Calculated properties

In experiments on NbP (I41md), the Sommerfeld coefficient is 0.15 mJ/(mol K²) (below 10 K, from the heat capacity, on a single crystal). We ran PBEsol+DMFT on rhombohedral niobium monophosphide (NbP) (R3m) and found that its electronic heat capacity coefficient γ is 4.224 mJ/(mol K²).
When monoclinic VOI (P2/c) is calculated with PBEsol+DMFT, the electronic heat capacity coefficient γ is 52.32 mJ/(mol K²).
We ran r2SCAN, harmonic on AgZn2BO4 (Pmn21) and found that its ratio of the lowest phonon gap's upper edge to its lower (1 if there is no gap) by r2SCAN is 1.15, its zero-point energy by r2SCAN is 75.2 meV per atom and its vibrational entropy at 298 K by r2SCAN is 162.4 J/(mol K).
When monoclinic KSr(CO₃)₂ (C2/c) is calculated with r2SCAN, the energy above hull is 73 meV/atom, the cohesive energy is 5.45 eV/atom, the states at Fermi level is 0.44 per eV per atom, the unenhanced Sommerfeld coefficient is 10.5 mJ/(mol K²) and the density is 2.74 g/cm³.
When rhombohedral barium manganese zirconium oxide (Ba₄Mn₃ZrO₁₂) (R3̄m) is calculated with r2SCAN+U, the vibrational entropy (50 K) is 34 J/(mol K), the vibrational entropy (100 K) is 116 J/(mol K), the vibrational entropy (200 K) is 286 J/(mol K), the vibrational entropy (298 K) is 428 J/(mol K), the vibrational entropy (600 K) is 734 J/(mol K) and the vibrational entropy (1000 K) is 978 J/(mol K).
We ran PET-MAD, harmonic, at constant volume, on a structure that the potential relaxed and DFT didn't on orthorhombic lead titanium oxide (Pb₂TiO₆) (Pbcn) and found that its harmonic heat capacity at 298 K by a learned potential is 177.3 J/(mol K).
When orthorhombic intermetallic Ta₃V₂Mo (Cmmm) is calculated with r2SCAN, the energy above hull is 72 meV/atom, the cohesive energy is 6.55 eV/atom, the states at Fermi level is 0.84 per eV per atom, the unenhanced Sommerfeld coefficient is 11.94 mJ/(mol K²), the density is 12.59 g/cm³ and the formation energy with spin-orbit coupling is -0.087 eV/atom.
We ran PBEsol+DMFT on tetragonal intermetallic TaFe₂Pt (I4̄m2) and found that its electronic heat capacity coefficient γ is 39.192 mJ/(mol K²).
When MoO3 (Pnma) is measured, the heat capacity is 74.98 J/(mol K) (298 K). When hexagonal molybdic oxide (MoO3) (P6₃) is calculated with r2SCAN, the isochoric heat capacity (50 K) is 9.6 J/(mol K), the isochoric heat capacity (100 K) is 28.0 J/(mol K), the isochoric heat capacity (200 K) is 56.0 J/(mol K), the isochoric heat capacity (298 K) is 71.6 J/(mol K), the isochoric heat capacity (600 K) is 90.0 J/(mol K) and the isochoric heat capacity (1000 K) is 96.0 J/(mol K).
When orthorhombic sodium boride (Na₃B₂₀) (Cmmm) is calculated with r2SCAN, the isochoric heat capacity (50 K) is 23 J/(mol K), the isochoric heat capacity (100 K) is 80 J/(mol K), the isochoric heat capacity (200 K) is 205 J/(mol K), the isochoric heat capacity (298 K) is 308 J/(mol K), the isochoric heat capacity (600 K) is 469 J/(mol K) and the isochoric heat capacity (1000 K) is 531 J/(mol K).
When monoclinic IrO(PO₄) (C2/c) is calculated with r2SCAN, the energy above hull is 7 meV/atom, the cohesive energy is 5.03 eV/atom, the states at Fermi level is 0.24 per eV per atom, the unenhanced Sommerfeld coefficient is 3.99 mJ/(mol K²), the density is 6.01 g/cm³ and the formation energy with spin-orbit coupling is -1.519 eV/atom.
We ran PBEsol+DMFT on rhombohedral Re₃VS₄Te₄ (R3m) and found that its electronic heat capacity coefficient γ is 16.10 mJ/(mol K²).
We ran r2SCAN on TiTaC2 (P4/mmm) and found that its volume at 300 K is 10.75 Å³/atom, its density at 300 K is 9.76 g/cm³, its static bulk modulus is 304 GPa, its bulk modulus at 0 K is 298 GPa, its bulk modulus at 300 K is 295 GPa and its heat capacity at constant pressure at 300 K is 72.8 J/(mol K).
We ran r2SCAN, harmonic on orthorhombic intermetallic PuMnAl₂ (Cmcm) and found that its ratio of the lowest phonon gap's upper edge to its lower (1 if there is no gap) by r2SCAN is 1.1, its zero-point energy by r2SCAN is 36.1 meV per atom and its vibrational entropy at 298 K by r2SCAN is 124.8 J/(mol K).
When rhombohedral La₂AsTe (R3̄m) is calculated with r2SCAN+rVV10, the energy above hull is 0.0 meV/atom, the cohesive energy is 5.41 eV/atom, the states at Fermi level is 0.44 per eV per atom, the unenhanced Sommerfeld coefficient is 4.16 mJ/(mol K²), the density is 6.33 g/cm³ and the formation energy with spin-orbit coupling is -1.904 eV/atom.
We ran r2SCAN on Sc5GeO5 (C2/m) and found that its energy above hull is 437 meV/atom, its cohesive energy is 6.18 eV/atom, its states at Fermi level is 0.20 per eV per atom, its unenhanced Sommerfeld coefficient is 5.3 mJ/(mol K²) and its density is 3.94 g/cm³.
We ran r2SCAN on Y3Al2 (P42/mnm) and found that its isochoric heat capacity (50 K) is 40.0 J/(mol K), its isochoric heat capacity (100 K) is 83.5 J/(mol K), its isochoric heat capacity (200 K) is 111.0 J/(mol K), its isochoric heat capacity (298 K) is 118.0 J/(mol K), its isochoric heat capacity (600 K) is 123.0 J/(mol K) and its isochoric heat capacity (1000 K) is 124.0 J/(mol K).
When rhombohedral intermetallic Ba₄Ag₂In (R3̄m) is calculated with r2SCAN, the energy above hull is 52 meV/atom, the cohesive energy is 2.61 eV/atom, the states at Fermi level is 0.64 per eV per atom, the unenhanced Sommerfeld coefficient is 10.64 mJ/(mol K²) and the density is 5.15 g/cm³.
We ran PBEsol+DMFT on monoclinic magnesium zirconium molybdenum nitride (Mg₂ZrMoN₄) (P2/m) and found that its electronic heat capacity coefficient γ is 9.696 mJ/(mol K²).
We ran r2SCAN on cubic intermetallic Ta₁₅W (Pm3̄m) and found that its energy above hull is 13 meV/atom, its cohesive energy is 7.97 eV/atom, its states at Fermi level is 1.20 per eV per atom, its unenhanced Sommerfeld coefficient is 45.1 mJ/(mol K²), its density is 16.82 g/cm³ and its formation energy with spin-orbit coupling is -0.010 eV/atom.
We ran r2SCAN+rVV10 on HgCd3S4 (Pmn21) and found that its vibrational entropy (50 K) is 64.8 J/(mol K), its vibrational entropy (100 K) is 132.0 J/(mol K), its vibrational entropy (200 K) is 236.0 J/(mol K), its vibrational entropy (298 K) is 307.2 J/(mol K), its vibrational entropy (600 K) is 441.6 J/(mol K) and its vibrational entropy (1000 K) is 542.4 J/(mol K).
When orthorhombic intermetallic Sr₃Ag₂Bi₃ (Cmcm) is calculated with r2SCAN+rVV10, the energy above hull is 66 meV/atom, the cohesive energy is 3.20 eV/atom, the states at Fermi level is 0.30 per eV per atom, the unenhanced Sommerfeld coefficient is 5.68 mJ/(mol K²), the density is 7.44 g/cm³ and the formation energy with spin-orbit coupling is -0.714 eV/atom.
We ran PBEsol+DMFT on TiIrGe (F-43m) and found that its electronic heat capacity coefficient γ is 12.612 mJ/(mol K²).
We ran r2SCAN on ZrAl2B6 (R-3m) and found that its mean linear thermal expansion coefficient at 300 K is 9.852 10⁻⁶/K, its mean Grüneisen parameter at 300 K is 1.950, its heat capacity at constant pressure at 300 K is 150.93 J/(mol K) and its entropy at 298.15 K is 125.28 J/(mol K).
When orthorhombic intermetallic Nb₅Cu (Cmmm) is calculated with r2SCAN, the energy above hull is 71 meV/atom, the cohesive energy is 5.94 eV/atom, the states at Fermi level is 1.04 per eV per atom, the unenhanced Sommerfeld coefficient is 14.76 mJ/(mol K²) and the density is 8.59 g/cm³.
We ran PBEsol+DMFT on half-Heusler CoNbSb (lattice fixed to that of CoZnSb) and found that its electronic heat capacity coefficient γ is 9.618 mJ/(mol K²).
When monoclinic Nb₂PdSe₄S₂ (C2/m) is calculated with r2SCAN+rVV10, the energy above hull is 7 meV/atom, the cohesive energy is 4.75 eV/atom, the states at Fermi level is 0.18 per eV per atom, the unenhanced Sommerfeld coefficient is 3.69 mJ/(mol K²) and the density is 5.78 g/cm³.
When tetragonal intermetallic TiNbPt₆ (P4/mmm) is calculated with r2SCAN, the energy above hull is 80 meV/atom, the cohesive energy is 6.39 eV/atom, the states at Fermi level is 0.75 per eV per atom, the unenhanced Sommerfeld coefficient is 14.16 mJ/(mol K²), the density is 17.68 g/cm³ and the formation energy with spin-orbit coupling is -0.723 eV/atom.
When orthorhombic intermetallic LaMg₅Rh₆ (Cmmm) is calculated with r2SCAN, the energy above hull is 21 meV/atom, the cohesive energy is 4.26 eV/atom, the states at Fermi level is 0.44 per eV per atom, the unenhanced Sommerfeld coefficient is 12.6 mJ/(mol K²) and the density is 7.61 g/cm³.
We ran r2SCAN on amorphous iron-cobalt-niobium-boron (67 at.% Fe, 18 at.% Co, 8 at.% Nb and 7 at.% B) (remark: a learned potential made the glass; some cells are partly ordered) and found that its vibrational entropy at 300 K is 3.38 k_B per atom and its zero-point energy is 40.5 meV/atom.
When orthorhombic barium yttrium selenide (BaY₂Se₄) (Pnma) is calculated with r2SCAN+rVV10, harmonic, at constant volume, the harmonic heat capacity at 298 K by r2SCAN is 168.7 J/(mol K).
When Ti2VGa (P4/mmm) is calculated with PBEsol+DMFT at 600 K with a fixed double counting, the magnetic ions' share of the states at the poorer edge of the gap by DMFT, taken as 0 if there is no gap or a wide band sets it is 0.00 % and the electronic heat capacity coefficient by DMFT is 38.4 mJ/(mol K²).